1. BiHg3I3 (P31m): HSE06 calculated band gap 1.24 eV
2. SrCu₂CdCl₆ (P312): HSE06 calculated band gap 3.51 eV
3. KHgBr3 (P213): r2SCAN calculated band gap 2.89 eV
4. Li2TaNbO6 (R3): HSE06 calculated band gap 4.97 eV
5. V (Im-3m), +0.5% biaxial strain in the (001) plane: PBE calculated band gap 0.00 eV [experimental value: unstrained V (Im-3m): band gap 0 eV (a metal, no gap)]
6. fluorite-type SrCl₂ (Fm-3m), under uniaxial strain of -4.5% in the [111] direction, other dimensions fixed: LDA (VWN) calculated band gap 5.11 eV [experimental value: unstrained SrCl2 (Fm-3m): band gap 7.5 eV]
7. AcOBr (P4/nmm): DD-r²SCANH with spin-orbit coupling calculated band gap 6.14 eV
8. CsTl₃Br₄ (R-3m): HSE06 calculated band gap 3.54 eV
9. Cs₂P₃ (Fmmm), start: r²SCAN: GW (G₀W₀@r²SCAN) calculated band gap 2.05 eV
10. CsAgBr₂ (Cmcm): r2SCAN calculated band gap 2.53 eV
11. RbAlMo₂O₈ (P-3): HSE06 calculated band gap 5.60 eV
12. Cs₂Cd₃Te₄ (Ibam): r2SCAN calculated band gap 2.18 eV [experimental value: band gap 2.45 eV (direct)]
13. GaAl₂P₂As (P3m1), under biaxial strain of +3% in the (0001) plane, other dimensions fixed: PBEsol+D3(BJ) calculated band gap 1.19 eV
14. InAlO3 (P63/mmc): HSE06@PBE calculated band gap 4.01 eV
15. Tl3SbSe3 (R3m): HSE06 calculated band gap 0.82 eV
16. ScSnSeSCl (Pnma), non-spin-polarized: PBE calculated band gap 1.21 eV
17. KAlCr2O8 (C2/m): HSE06 calculated band gap 3.74 eV
18. ordered Ba₀.₅Ca₀.₅Hg₂P₂ (I-4m2): r2SCAN calculated band gap 0.64 eV
19. tetragonal RbCaF₃: r²SCAN0 calculated band gap 10.10 eV [experimental value: RbCaF3 (Pm-3m): band gap 10.9 eV]
20. fcc Ca, under 0.5 GPa: optB88-vdW calculated band gap 0.00 eV [experimental value: Ca (Fm-3m) at ambient pressure: band gap 0 eV (a metal, no gap)]
21. YInGa₂Al₂P₆ (Cm), under biaxial strain of -2.4% in the (010) plane, other dimensions fixed: HSE06@PBE calculated band gap 2.02 eV
22. LiCu₂Si (Fm-3m), with the lattice vectors of LiCu₂Ge: LDA calculated band gap 0.00 eV
23. Ni₄TiSiO₈ (F-43m): RPBE calculated band gap 1.04 eV
24. NaNCO (R3m): GW (G₀W₀@PBE) calculated band gap 7.69 eV